CaAu₂Ga₃ in C2/m
functional: r²SCAN
formation energy from the elements: -0.5 eV per atom

Al(001) on Al2O3(11−20) (corundum structure)
functional: r2SCAN+rVV10 with HSE06 band edges
Schottky barrier to the conduction band: 2.58 eV
experimental value: Al on Al2O3: Schottky barrier for electrons 1.49 eV (film, 298 K, evaporated oxide, base electrode interface, photoemission)

LaGeBi₂ in P4/mmm
functional: LDA
calculated band gap: 0.0 eV

KMnThS3 in Cmcm
functional: r2SCAN+rVV10
density of states at the Fermi energy including spin-orbit interaction: 0.21 per eV per atom

Ga₂S₃ (gallium(III) sulfide) in R-3m, (0001) facet, S-terminated, with Ga beneath, from the bulk band edges
functional: r2SCAN+rVV10
E_vac − E_VBM: 6.7 eV

CsKGeTe3 in P-1
functional: r2SCAN+rVV10
average net Bader charge per Cs atom: 0.78 e
average net Bader charge per K atom: 0.81 e
average net Bader charge per Ge atom: 0.47 e
average net Bader charge per Te atom: -0.69 e

ScAu₆Zn₈ in R-3
functional: r²SCAN
L* (CIELAB colour): 82
CIELAB a*: -1
b* value: -3
CIELAB chroma C*: 4

RbLi₂ScBr₆ in R-3
functional: r2SCAN+rVV10
effective mass of conduction electrons within the a–b plane: 5.3 m_e

LaSF (lanthanum fluorosulfide) in P-6m2
functional: r²SCAN
Vzz at the La nucleus: 14.7 ×10²¹ V/m²
La-site field-gradient asymmetry parameter: 0.00
absolute value of the nuclear quadrupole coupling constant of lanthanum: 73.0 MHz
frequency of the uppermost La NQR line: 15.6 MHz
Vzz at the S nucleus: 1.00 ×10²¹ V/m²
S-site field-gradient asymmetry parameter: 0.00

Ba₂MgSi₂O₇ (barium magnesium disilicate) in P-42₁m, N atom occupying an O lattice site (NO), 2c position, (x, y, z) = (0, 0.5, 0.86)
functional: r2SCAN with HSE06 band edges
unpaired-electron count n_unp at a net charge of +1: 2
unpaired-electron count n_unp at a net charge of 0: 1
unpaired-electron count n_unp at a net charge of -1: 0.00

Ce₂N₂S in P-3m1
functional: HSE06
calculated minimum direct energy gap: 2.08 eV
calculated fundamental gap including spin–orbit effects: 1.96 eV

RbLaCuSe₃ in Cmcm
functional: HSE06
calculated band gap: 0.5 eV

CrThSe3 in Pnma
functional: r²SCAN
Cr magnetic moment: 3.46 μB
Th magnetic moment: 0.08 μB

Cr3(P2O7)2 in P-1
functional: r2SCAN+U and HSE06
ωLO,max: 1314 cm^-1

Mg₂SnAs₂Se in I-4m2, temperature: 300
functional: r²SCAN
lattice thermal conductivity along [001] at room temperature obtained by solving the BTE with r2SCAN force constants: 9.17 W/(m·K)

amorphous molybdenum-titanium-nitrogen (47 at.% Mo, 20 at.% Ti and 33 at.% N)
functional: r²SCAN
remark: a learned potential made the glass; this method failed its lab check
thermal conductivity κ at 600 K: 8.55 W/(m·K)

Nb₂PdAl in P4/mmm
functional: r²SCAN
formation energy from the elements: -0.4 eV per atom

SrTm₂O₄ in Pnma, at 600 kelvin
functional: r²SCAN
50% thermal conductivity accumulation frequency at 100 nm grain size: 76 cm^-1
90% thermal conductivity accumulation frequency at 100 nm grain size: 162 cm^-1

MnGaGe in P4/nmm
functional: r²SCAN
absolute value of the nuclear quadrupole coupling constant of gallium: 25.9 MHz
frequency of the uppermost Ga NQR line: 13.0 MHz
Vzz at the Ge nucleus: -6.79 ×10²¹ V/m²
Ge-site field-gradient asymmetry parameter: 0.00
absolute value of the nuclear quadrupole coupling constant of germanium: 32.2 MHz
frequency of the uppermost Ge NQR line: 5.36 MHz

Mn₂FeGe₃ in Cmmm
functional: r²SCAN
Mn magnetic moment: 2.44 μB
Fe magnetic moment: 1.88 μB

CoNiSi in Pnma, (110) surface, 5.9 Å film
functional: PET-OMat-S (machine-learned potential)
γ_surf: 2.3 J m-2

Ba3In2NpO9 in P-3m1
functional: r²SCAN
shortest Np–O bond length: 2.06 angstrom
shortest In–O bond length: 2.10 angstrom
shortest Ba–O bond length: 2.84 angstrom

Y2CuSi in P21/m
functional: r²SCAN
bulk modulus B0: 79 GPa

TiB2 in R-3m
functional: r²SCAN
V/N: 9 Å³ per atom
experimental value: TiB2 (P6/mmm): volume 8.55 Å³/atom (diffraction)

Sr₂PdAuGa₄ in Amm2
functional: r²SCAN
shortest Pd–Ga bond length: 2.58 angstrom
shortest Au–Ga bond length: 2.65 angstrom
shortest Sr–Pd bond length: 3.13 angstrom
shortest Sr–Au bond length: 3.17 angstrom

Na2TeCl2Br4 in I4/m
functional: GGA-PBEsol
me*: 0.96 m_e

HfMn in Pm-3m
functional: r²SCAN
ρ: 10.86 g/cm3
E_compound − E_competing phases: 142 meV/atom
cohesive energy (E_coh): 4.80 eV per atom
DOS at the Fermi level: 1.65 per eV per atom

Sr₂Cu₂ZrS₅ in C2/m, holes
functional: r2SCAN with spin–orbit coupling
remark: The undoped crystal's own electrons and holes change the coefficient by 10 μV/K or more up to 10¹⁸ per cm³ at 300 K, up to 10¹⁹ at 600 K and up to 10²⁰ at 900 K, and the second set's often at heavier doping and lower temperature too. Those values, of which some even have their sign reversed, hang on the gap, and on giving electrons and holes the same relaxation time. r2SCAN usually makes a gap too narrow. HSE06 gives these bands a gap of 0.91 eV
maximum S²σ/τ at room temperature for abs(S) ≥ 100 μV/K: 6.5 ×10¹⁰ W/(m K² s)

SrPtP in P-6m2
functional: GGA-PBEsol
lowest zone-centre optic mode frequency (negative when imaginary): 107.0 cm^-1

AuTlBr₄ in C2/m, 2D form, 2 layers thick
functional: HSE06
E_vac − E_VBM: 7.3 eV

stannite CuZn2InS4 in I-42m, (110) surface, ending in CuInS2 over S and, on the other side, ending in S over 2 Zn
functional: r²SCAN
mean surface energy γ: 0.54 J m-2
position of filled surface states above the valence band edge: 0.14 eV
half the trace of the mean surface stress tensor (tensile positive): 0.1 N/m

Mg₂PtGe₂ in C2/m
functional: r²SCAN
unscreened free-carrier plasma energy ħω_p: 4.71 eV
minimum unscreened plasma energy over polarizations: 3.32 eV
lowest plasmon energy: 16.10 eV
absorptance averaged over the solar spectrum in the opaque limit: 44 %
visible transmittance T_vis at a film thickness of 10 nm: 24 %
width of the hyperbolic region: 0.00 eV